- zincblende gallium nitride in F$\bar{4}$3m, cubic, (110) in-plane biaxial strain of -1.2%: PET-OMAD-S (machine-learned potential) volume 11.2 Å³ per atom [lab value: unstrained GaN (P63mc): volume 11.52 Å³/atom (diffraction)]
- In$_{2}$NiPd in Pmm2, orthorhombic, (001) in-plane biaxial strain of -0.5%: GAM volume 17.2 Å³ per atom
- CsH5P2O6 in C2/c: DFT (r2SCAN) volume 13.4 Å³ per atom [lab value: volume 13.17 Å³/atom (150 K, diffraction)]
- In$_{5}$N$_{4}$P in I$\bar{4}$m2, tetragonal: DFT (r2SCAN) volume 17.4 Å³ per atom
- C$_{10}$H$_{11}$NTe in P$\bar{1}$, triclinic: r2SCAN+rVV10 volume 10.4 Å³ per atom [lab value: volume 11.24 Å³/atom (294 K, diffraction)]
- CGaTa$_{2}$ MAX phase, (0001) in-plane biaxial strain of -1%: DFT (r2SCAN) volume 14.0 Å³ per atom
- AmGaO$_{6}$Te in P$\bar{3}$1c, trigonal: DFT (r2SCAN) volume 12.9 Å³ per atom
- ordered HgSe$_{0.8}$Te$_{0.2}$ in R3m, rhombohedral, +1.2% uniaxial deformation along [0001]: r2SCAN+D3(BJ)-ATM volume 30.4 Å³ per atom
- CdO$_{6}$OsPb$_{2}$ in P2$_{1}$/c, monoclinic: DFT (r2SCAN) volume 13.7 Å³ per atom
- LuAs2P in Pm, no. 6: DFT (PBEsol) volume 19.4 Å³ per atom
- AlCu$_{3}$Ni in I4mm, tetragonal, at 2.5 GPa: EAM (force field) (remark: doubtful: it relaxed to a cell whose proportions differ from the given one's by over 8%) volume 12.6 Å³ per atom
- GeMgP$_{4}$Sc$_{2}$ in Pm, monoclinic: r2SCAN+rVV10 volume 20.2 Å³ per atom
- Al$_{5}$As$_{2}$BiP$_{2}$ in R3m, rhombohedral, (0001) in-plane biaxial strain of -1.5%: PET-OMAD-S (machine-learned potential) volume 22.8 Å³ per atom
- Pt6SnBi in P4/mmm: DFT (r2SCAN) volume 17.0 Å³ per atom
- GaMn$_{3}$ in Fm$\bar{3}$m, cubic: DFT (r2SCAN) volume 14.6 Å³ per atom
- C$_{2}$TaW$_{2}$ in C2/m, monoclinic: DFT (PBEsol) volume 11.8 Å³ per atom
- B2 CoGa: PET-OMat-S (machine-learned potential) volume 12.0 Å³ per atom [lab value: volume 11.92 Å³/atom (diffraction)]
- ruarsite (RuAsS) in P21/c: DFT (PBEsol) volume 15.9 Å³ per atom
- Cs3AuGe4 in Pmmn: PET-OMat-S+D3(BJ) (machine-learned potential) volume 35.6 Å³ per atom [lab value: volume 35.69 Å³/atom (diffraction)]
- Al$_{3}$C$_{5}$Zr$_{3}$ in P6$_{3}$/mmc, hexagonal: DFT (r2SCAN) volume 12.2 Å³ per atom
- Pb$_{2}$Pd in I4/mcm, tetragonal: AM05 volume 22.9 Å³ per atom [lab value: volume 22.95 Å³/atom (diffraction)]
- As$_{2}$CaSn$_{2}$ in R$\bar{3}$m, rhombohedral: DFT (r2SCAN) volume 26.4 Å³ per atom
- LaPRu$_{2}$Si in I4mm, tetragonal: DFT (r2SCAN) volume 17.5 Å³ per atom
- Cu$_{2}$HgSe$_{4}$Si in I$\bar{4}$2m, tetragonal: rev-vdW-DF2 volume 23.3 Å³ per atom